Task: estimate the DD-r2SCANH result for CaLa₂TiO₆ (R-3) (constrained to the CaLa₂ZrO₆ lattice).
Answer: threshold energy for strong absorption (10 per micrometer) 5.623 eV, 589 nm reflectivity 11.61 %, index of refraction at 589 nm 2.034, optical extinction coefficient at a wavelength of 589 nm 0.000, index of refraction at 193 nm 2.599 and optical extinction coefficient at a wavelength of 193 nm 0.713

Q: What does r²SCAN give for SrPdPt₂Ga₄ (R-3m)?
A: The strontium electric field gradient (Vzz) is 1.17 ×10²¹ V/m², the Sr quadrupolar asymmetry parameter ηQ is 0.00, the magnitude of the Sr quadrupole coupling constant is 8.62 MHz, the maximum strontium nuclear quadrupole resonance (NQR) frequency is 1.44 MHz and the Pd quadrupolar asymmetry parameter ηQ is 0.00.

Task: estimate the r2SCAN+rVV10 result for La5InTe8 (I-4).
Answer: shear modulus 26.0 GPa, elastic modulus 66.6 GPa, Poisson's ratio 0.28, mass density 6.65 g cm⁻³, modulus of hydrostatic compression 50.1 GPa and A^U 0.45

Q: What does r²SCAN give for SrAg₅Zn₇ (Imm2)?
A: The strontium electric field gradient (Vzz) is 2.78 ×10²¹ V/m², the Sr quadrupolar asymmetry parameter ηQ is 0.26, the magnitude of the Sr quadrupole coupling constant is 20.5 MHz and the maximum strontium nuclear quadrupole resonance (NQR) frequency is 3.40 MHz.

Task: estimate the r²SCAN result for Y₃IrAl₃GeSi (P-6).
Answer: Fermi-level DOS projected onto Y 4d orbitals (per eV per Y atom) 0.42, Fermi-level DOS projected onto Ir 5d orbitals (per eV per Ir atom) 0.21, Fermi-level DOS projected onto Al 3p orbitals (per eV per Al atom) 0.13, Fermi-level DOS projected onto Ge 4s orbitals (per eV per Ge atom) 0.011, Fermi-level DOS projected onto Ge 4p orbitals (per eV per Ge atom) 0.073 and Fermi-level DOS projected onto Si 3p orbitals (per eV per Si atom) 0.072

Task: estimate the r2SCAN with HSE06 band edges result for interstitial N in γ-Ge3N4 (Fd-3m) (in equilibrium with the phases into which the crystal would decompose) (remark: further charges may be stable).
Answer: formation energy E_f of the defect with charge +1 for a Fermi level at the top of the valence band 3.75 eV, formation energy E_f of the defect with charge 0 for a Fermi level at the top of the valence band 5.40 eV and formation energy E_f of the defect with charge -2 for a Fermi level at the top of the valence band 11.89 eV

Task: estimate the r2SCAN+SOC result for hole transport in Ca₅Ge₂N₆ (C2/c).
Answer: Seebeck coefficient S at T = 300 K and doping concentration 1e+18 cm⁻³ 617 μV/K, Seebeck coefficient S at T = 300 K and doping concentration 1e+19 cm⁻³ 419 μV/K, Seebeck coefficient S at T = 300 K and doping concentration 1e+20 cm⁻³ 225 μV/K and Seebeck coefficient S at T = 300 K and doping concentration 1e+21 cm⁻³ 66 μV/K

Task: estimate the r²SCAN result for Ba₃Ti₂O₇ (Fmm2).
Answer: frequency ω of the strongest infrared-active mode 319 cm^-1, maximum IR mode intensity 4171 km/mol, combined IR intensity of all vibrational modes 16867 km/mol and frequency of the highest polar LO mode 657 cm^-1

Q: What does r²SCAN give for MoMnRh₁₄ (P4/mmm)?
A: The Fermi-level DOS projected onto Mo 4d orbitals (per eV per Mo atom) is 0.62, the Fermi-level DOS projected onto Mn 3d orbitals (per eV per Mn atom) is 0.45 and the Fermi-level DOS projected onto Rh 4d orbitals (per eV per Rh atom) is 1.13.

Task: estimate the r2SCAN+rVV10 result for C₅H₆BiCl₄N (Cc).
Answer: bulk/shear modulus ratio 3.48, longitudinal wave speed cL 2.68 km/s, speed of sound (transverse waves) 1.22 km/s, mean sound speed 1.38 km/s, TD 166 K and minimum lattice thermal conductivity κ_min 0.47 W/m-K

Q: What does r2SCAN+U+rVV10 give for TlAgFe2Br8 (C2/m)?
A: The separation of the two highest valence bands in the VBM spin channel is 0.03 eV.

Q: What does r²SCAN give for SrMg₈Pd₄ (I4/mmm)?
A: The cell volume per atom is 20 Å^3/atom.

Task: estimate the HSE06 result for Rh₂CuSi (P4/mmm) (remark: doubtful: it includes the strain energy of another functional's geometry).
Answer: ΔHf -0.7 eV/atom

Task: estimate the r2SCAN+U result for Zn₂Mn(AsO₄)₂ (P-1).
Answer: bandgap pressure coefficient αP -23.8 meV/GPa, computed dE_g/d ln V 1.84 eV, computed volume deformation potential of the minimum direct band gap 1.84 eV, d(log moment)/d(log volume) 0.02 and modulus of hydrostatic compression 77.2 GPa

Q: What does r²SCAN give for SrSiO₃ (P-1)?
A: The ΔHf is -3.3 eV/atom.
In the lab, SrSiO3 (C2/c) shows a formation enthalpy of -1633 kJ/mol, or -3.386 eV/atom (298 K, Kubaschewski's thermochemical tables).

Q: What does r²SCAN give for Cu₈Pt₃IrTe₇I₈ (Cm)?
A: The computed bandgap is 0.0 eV.